Calculated properties

crystal & symmetry & case & observed & method & remark & result \\
\hline
Pd$_{2}$TiSb (palladium titanium antimonide) & #123 & - & - & DFT (r2SCAN) & - & total DOS at the Fermi energy calculated with SOC 0.50 per eV per atom \\
cassiterite (SnO$_{2}$) & - & nitrogen-tantalum pair ($\mathrm{N_{O}}$–$\mathrm{Ta_{Sn}}$) & - & DFT (r2SCAN) & N_O–Ta_Sn(+6) may not be converged; the host may rearrange around N_O–Ta_Sn(+6) & metastable ε(6+/5+) − E$_{v}$ 0.18 eV \\
melt-quenched amorphous Co$_{85}$P$_{10}$C$_{5}$ & - & - & - & DFT (r2SCAN) & a learned potential made the glass & density (d) 8.363 g cm⁻³; average CN 12.0; average distance between bonded atoms 2.469 angstrom; ΔE$_{form}$ 0.0645 eV per atom \\
CoPt$_{3}$O$_{6}$ (cobalt platinum oxide) & #65 & - & - & r²SCAN+U & - & C44 36.9 GPa; C55 72.4 GPa; C66 128 GPa \\
intermetallic ScZr$_{2}$In & #123 & - & - & DFT (r2SCAN) & - & bulk modulus B$_{0}$ 85 GPa \\
L-Mg$_{2}$NF(110) slab & - & 4.4 Å film & - & SevenNet-l3i5 (machine-learned potential) & - & surface energy γ 2.06 J/m² \\
potassium nickel trifluoride (100) [Pm-3m] grown on lithium cobalt oxide (10-14) [R-3m] & - & - & - & r²SCAN+rVV10 & - & work of separation W$_{sep}$ 2.03 J/m²; shortest interatomic distance across the interface 1.98 angstrom; interface dipole (ID) -0.01 eV \\
chalcostibite CuSbS2 & Pnma & -3.6% uniaxial strain along [010] & unstrained CuSbS2 (Pnma): smallest direct gap 1.6 eV (300 K, optical absorption) & hybrid DFT (HSE06) & - & calculated minimum direct band gap 1.980 eV; strain energy 7.709 meV per atom; tension-positive uniaxial stress -3.197 GPa \\
amorphous Pb24Ti17Te59 oxide & - & - & - & r²SCAN+rVV10 & a learned potential made the glass & density (d) 5.945 g cm⁻³; modulus of elasticity 41.117 GPa; average cation CN 4.756; average distance between bonded atoms 2.128 angstrom; ΔE$_{form}$ -1.554 eV per atom \\
intermetallic Cs$_{3}$GaSn$_{4}$ & #59 & - & - & DFT (r2SCAN) & - & calculated VBM–CBM gap 0.00 eV \\
Zn$_{2}$MnBa$_{2}$As$_{2}$O$_{2}$ & #139 & - & - & DFT (r2SCAN) & - & average net Bader charge per Ba atom 1.44 e; average net Bader charge per Mn atom 1.38 e; average net Bader charge per Zn atom 0.49 e; average net Bader charge per As atom -1.20 e; average net Bader charge per O atom -1.41 e \\
HfNbSe2Te2 & P3m1 & - & - & rev-vdW-DF2 & - & DOS within ~0.2 eV of E$_{F}$ 0.556 states/eV per atom \\
Li2MgTeSe4 & Imma & - & - & DFT (r2SCAN) & - & electron effective mass 0.23 mₑ \\
Ga$_{2}$MnI$_{2}$Br$_{6}$ & #12 & - & - & r²SCAN+U+rVV10 & - & net spin moment 0.00 μB/atom \\
Bi$_{2}$O$_{2}$Te(112) slab & #139 & - & - & r²SCAN+rVV10 & - & surface energy γ 0.60 J/m² \\
MgZn$_{2}$O$_{3}$ (magnesium zinc oxide) & #156 & - & MgZn2O3 (alloy, P63mc): band gap 3.99 eV (film, optical transmission) & GW (G0W0 from r²SCAN) & - & calculated VBM–CBM gap 3.09 eV \\